Crystal & Symmetry & Case & Method & Remark & Result & experiment \\
\hline
Cu1 Ge1 La3 Se7 & P6_3, no. 173 & - & r2SCANh & - & calculated Eg (direct) 2.25 eV & band gap 2.0 eV (hexagonal, approximate value) \\
GaSbF6 & C2/m & - & r2SCAN & - & calculated Eg (direct) 4.62 eV; calculated band gap including spin-orbit coupling 4.06 eV & - \\
F12 Mn1 Sb2 & P-1, no. 2 & - & HSE06 & - & calculated Eg (direct) 4.63 eV; calculated band gap including spin-orbit coupling 4.63 eV & - \\
At1 P1 Sr2 & R-3m, no. 166 & - & HSE06 & - & calculated Eg (direct) 2.44 eV; calculated band gap including spin-orbit coupling 2.23 eV; calculated minimum vertical band gap in the presence of SOC 2.31 eV & - \\
Cd2SnO4 & Pbam & on the r2SCAN structure & an optimally tuned hybrid with spin-orbit coupling & - & calculated Eg (direct) 2.41 eV & - \\
Mg3Si2O5(OH)4 & P31m & - & HSE06 & - & calculated Eg (direct) 6.28 eV; theoretical density 2.54 g/cc; energy relative to competing phases -13 meV per atom & density 2.55 g/cm³ (lizardite) \\
F6 Mg1 Ni2 & P-31m, no. 162 & - & HSE06 & - & calculated Eg (direct) 6.40 eV & - \\
Ba1 Br4 Cs1 Cu1 & P2_1/m, no. 11 & - & HSE06 & - & calculated Eg (direct) 4.11 eV; calculated band gap including spin-orbit coupling 4.09 eV & - \\
MgHfPt2Sb2 & I-42d & - & HSE06 & - & calculated Eg (direct) 0.17 eV; calculated band gap including spin-orbit coupling 0.07 eV; calculated minimum vertical band gap in the presence of SOC 0.07 eV & - \\
Br6 Ca1 K2 Mn1 & R-3, no. 148 & - & HSE06 & - & calculated Eg (direct) 5.22 eV & - \\
C15H11BF2N2 & C2/c, no. 15 & - & HSE06 & - & calculated Eg (direct) 2.33 eV; calculated band gap including spin-orbit coupling 2.33 eV & - \\
Ba2 Ir1 O4 & P2_1/c, no. 14 & - & r2SCAN & - & calculated Eg (direct) 1.05 eV; calculated band gap including spin-orbit coupling 0.94 eV & Ba2 Ir1 O4 (I4/mmm): band gap 0.11 eV (film, 295 K, optical absorption edge) \\
F4 Fe1 Na1 & P2_1/c, no. 14 & - & HSE06 & - & calculated Eg (direct) 5.16 eV & - \\
K2FeNp3O12 & C2/m & - & HSE06 & - & calculated Eg (direct) 2.73 eV & - \\
Ba1 Br3 Rb1 & R3c, no. 161 & - & HSE06 & - & calculated Eg (direct) 5.69 eV; calculated band gap including spin-orbit coupling 5.54 eV & - \\
Br6 Cd1 Dy1 Rb1 & P-31c, no. 163 & - & HSE06 & 4f levels left out & calculated Eg (direct) 4.67 eV & - \\
Ba2 Ir1 O6 Sr1 & Fm-3m, no. 225 & - & HSE06 & - & calculated Eg (direct) 1.93 eV & - \\
C8H18MnN16O6 & P-1, no. 2 & - & HSE06 & - & calculated Eg (direct) 3.27 eV & - \\
Ag2 F6 Pd1 & P4_2/mnm, no. 136 & - & HSE06 & - & calculated Eg (direct) 2.08 eV; calculated band gap including spin-orbit coupling 1.93 eV & - \\
Ag3 Te3 Y1 & R-3, no. 148 & - & HSE06 & - & calculated Eg (direct) 1.77 eV; calculated band gap including spin-orbit coupling 1.48 eV; calculated minimum vertical band gap in the presence of SOC 1.48 eV & - \\
Cs1 Te3 Tm1 Zn1 & Cmcm, no. 63 & - & HSEsol & 4f levels left out & calculated Eg (direct) 2.03 eV & - \\
Ba2 S4 Sn1 & P2_1/m, no. 11 & - & HSE06 & - & calculated Eg (direct) 3.17 eV; calculated band gap including spin-orbit coupling 3.16 eV; calculated minimum vertical band gap in the presence of SOC 3.16 eV & - \\
Nb2 S11 Tl4 & P-1, no. 2 & - & HSEsol & - & calculated Eg (direct) 1.91 eV & - \\
C10H8N4O14SYb2 & C2/c, no. 15 & - & HSE06 & - & calculated Eg (direct) 3.96 eV & - \\